First-principles data

r2SCAN gives alpha-praseodymium metaborate an electron density-of-states effective mass of 5.3 m_e, an effective density of states for electrons at T = 300 K of 3e+20 per cm³, an energy offset of the second conduction band from the first of 0.29 eV, a m<sub>h</sub>* of 2.5 m_e, a DOS effective mass m*<sub>DOS</sub> (holes) of 4.2 m_e and a N<sub>V</sub> (300 K) of 2.2e+20 per cm³.

HSE06 predicts that BaPtCm<sub>2</sub>O<sub>5</sub> [#127] has a calculated minimum direct band gap of 3.94 eV and a bandgap calculated with spin–orbit coupling (SOC) of 3.60 eV.

r2SCAN+rVV10 predicts that chalcopyrite magnesium silicon arsenide has a calculated band gap of 1.45 eV. Experimentally, it has a band gap of 1.83 eV.

r2SCAN predicts that Sc3CNS [P-3m1] has a mean Bader effective charge Q<sub>B</sub> of Sc of 1.78 e, a mean Bader effective charge Q<sub>B</sub> of C of -2.03 e, a mean Bader effective charge Q<sub>B</sub> of N of -1.94 e and a mean Bader effective charge Q<sub>B</sub> of S of -1.36 e.

r2SCAN gives C15 HfMo<sub>2</sub> a mean Bader effective charge Q<sub>B</sub> of Hf of 1.41 e and a mean Bader effective charge Q<sub>B</sub> of Mo of -0.70 e.

r2SCAN+rVV10 gives amorphous La66Ba34 oxide (remark: a learned potential made the glass; this method failed its lab check; its conductivities tend to be low) an Allen–Feldman κ at 600 K of 0.651 W/m-K.

WC predicts that Au<sub>5</sub>Ag [#123] (on the lattice of Au5Cu) has an electronic DOS in a window of about ±0.2 eV centered on the Fermi energy of 0.271 states/eV per atom.

r2SCAN gives Ba2Hg3Tl3 [P-6m2] an E<sub>f</sub> of -0.42 eV/atom.

PBEsol gives La<sub>2</sub>Ir<sub>2</sub>Cu [#71] a lowest ω<sub>opt</sub>(Γ) (< 0 if imaginary) of 72.02 cm-1.

MACE-MPA-0 (machine-learned potential) predicts that Cu3Au-type Pt<sub>3</sub>Cd has a lowest ω<sub>opt</sub>(Γ) (< 0 if imaginary) of 91.41 cm-1.

DD-r2SCANH gives a Co-for-Zn substitution (Co<sub>Zn</sub>) in ilmenite-type zinc metastannate [#148] (1 in 8) (remark: doubtful) a calculated maximum bandgap in the neighbourhood of the Fermi energy of 3.554 eV. In experiments on undoped ZnSnO3 (R-3), the band gap is 3.7 eV (powder, optical absorption).

r2SCAN predicts that SrCaCuGe<sub>3</sub> [#69] has a ratio of absorption cross-section to particle volume for a small sphere suspended in water at wavelengths of 400 to 700 nm of 11 μm²/μm³ and a ratio of absorption cross-section to particle volume for a small sphere suspended in water at wavelengths of 700 to 1350 nm of 5.7 μm²/μm³.

HSE12 gives MoIr3 [P63/mmc] a calculated band gap of 0.00 eV.

SevenNet-0 (machine-learned potential) gives a Co-for-Ti substitution (Co<sub>Ti</sub>) in A15 Ti<sub>3</sub>Ir (1 in 24) a substitutional energy of 0.24 eV.

r2SCAN+U+rVV10 gives Ti2I3Cl3 [Pm] a calculated band gap of 1.52 eV.

r2SCAN gives SrRh2Sn2 [I4/mmm] a real part of the dielectric constant at a wavelength of 633 nm of -0.21 and an absorptive part ε<sub>2</sub> of the complex permittivity for 633 nm light of 14.